Calculated properties

SnSrS2 (space group P2_1/c, monoclinic) | r2SCAN + spin-orbit coupling | intrinsic S at T = 900 K (DOS scattering model) 222 μV K⁻¹
BiPt4Sc4Sb3 (space group P-43m, cubic), (110) slab | DFT (r2SCAN) (remark: may be polar) | surface energy σ 1.29 J/m^2
LaYGa2O6 (space group Pmc21) | DFT (r2SCAN) | Vzz(Ga) -0.95 ×10²¹ V/m² | EFG asymmetry parameter η at the Ga site 0.88 | absolute value of eQV_zz/h at the gallium nucleus 3.94 MHz | highest nuclear quadrupole resonance frequency of gallium 2.21 MHz
RhPd3Sn4 (space group Pm) | DFT (r2SCAN) | Vzz(Rh) -2.55 ×10²¹ V/m² | EFG asymmetry parameter η at the Rh site 0.71
InNbO4 (space group P2/c) | CHGNet 0.3.0 (machine-learned potential) | min. optical phonon freq. at Γ (imag. as negative) 101.5 cm-1
TiZnN2 (space group P3m1, trigonal) | r2SCANh | calculated min. direct gap 2.32 eV | density 5.57 g/cc | energy relative to competing phases 45 meV per atom
In7Ni2La3 (space group Cmmm, orthorhombic) | DFT (r2SCAN) | bulk modulus B 68 GPa
BiTm2Tl3Se6 (space group C2/m, monoclinic) | hybrid DFT (HSE06) (remark: 4f levels left out) | calculated min. direct gap 1.95 eV
Pd3LaS4 (space group Pm-3n, cubic), neutral S on the Pd site (S_Pd), 32-atom cell | SG4 | calculated HOMO-LUMO energy gap ΔEHL 0.000 eV
In2Mg5Si2 (space group Cmce, orthorhombic) | DFT (r2SCAN) | partial DOS of In 5s states at EF per eV and In atom 0.096 | partial DOS of In 5p states at EF per eV and In atom 0.53 | partial DOS of Si 3p states at EF per eV and Si atom 0.30
ZrFe3B2 (space group P6/mmm) | DFT (r2SCAN) | modulus of elasticity in shear 105 GPa | Young modulus 266 GPa | negative ratio of transverse to axial strain 0.26 | density 7.22 g/cc | bulk modulus −V(∂P/∂V) 187 GPa | universal elastic anisotropy index 0.35
FeZnRb2Cs4O5 (space group Cm, monoclinic) | r2SCAN+U | formation enthalpy -1.44 eV atom⁻¹
SnCo2La2C (space group Immm, orthorhombic) | DFT (r2SCAN) | elastic stiffness constant C44 13.6 GPa | elastic stiffness constant C55 29.5 GPa | elastic stiffness constant C66 32.0 GPa
CdAu3Y4 (space group P4/mmm, tetragonal) | DFT (r2SCAN) | min. optical phonon freq. at Γ (imag. as negative) 38.26 cm-1
ZnCdMg14O16 (space group Pmmm, orthorhombic), electrons | r2SCAN + spin-orbit coupling | 900 K Seebeck coefficient when doped to 1e+18 carriers per cubic centimeter -506 μV K⁻¹ | 900 K Seebeck coefficient when doped to 1e+19 carriers per cubic centimeter -310 μV K⁻¹ | 900 K Seebeck coefficient when doped to 1e+20 carriers per cubic centimeter -134 μV K⁻¹
ZnCu2SiSSe3 (space group Cm, monoclinic) | DFT-PBEsol | calculated lowest direct band-gap energy E_dir 0.560 eV
SrGeF6 (space group R-3, rhombohedral) | r2SCAN + spin-orbit coupling | valence-band spin splitting Δv 0.00 meV | valence-band spin-splitting coefficient α 0.00 eV Å | energy separation of the spin-split conduction bands 0.00 meV | conduction-band spin-splitting constant α 0.00 eV Å
FePtAl2 (space group P4/mmm) | DFT (r2SCAN) | imaginary dielectric function ε2 (interband only) at 3 eV 13 | imaginary dielectric function ε2 (interband only) at 5 eV 7.3
C3H7ClFN (space group P21/c) | r2SCAN+rVV10 | elastic stiffness constant C44 12.8 GPa | elastic stiffness constant C55 10.0 GPa | elastic stiffness constant C66 10.3 GPa | elastic stiffness constant C15 -0.6 GPa | elastic stiffness constant C25 1.1 GPa | elastic stiffness constant C35 -2.8 GPa
RhAuS2 (space group R-3m, rhombohedral) | hybrid DFT (HSE06) | calculated VBM–CBM gap 1.70 eV
Pt3SnZrSe10 (space group P3m1, trigonal), Br dopant on a Se site (Br_Se) (site 7 of 10), 1 in 30 | r2SCAN+D3(BJ) | a-axis lattice constant 3.760 Å | c-axis lattice parameter 28.12 Å | average of the 3 shortest interatomic distances from the doping site 2.684 Å | ΔV_atom/V_atom 0.424 %
AgTa2 (space group P4/nmm, tetragonal) | DFT-PBEsol | density of states within about 0.2 eV of the Fermi energy 0.638 states/eV per atom | G_Hill 65.62 GPa | polycrystalline Young's modulus (Hill) 176.3 GPa | elastic constant C11 252.1 GPa | elastic constant C12 162.9 GPa | elastic constant C13 151.1 GPa
polar orthorhombic HfO2, Ag hopping between interstitial positions, q = 0, unpaired electrons: 1 | RPA+ on HSE06's orbitals (remark: The program warned of lost_moment; this method missed its lab check) | Em along [0 0 1] 1.29 eV
Ir3ThB2 (space group P6/mmm, hexagonal) | DFT (r2SCAN) | V/N 13.9 Å³/atom; vs expt.: volume = 13.84 Å³/atom (diffraction)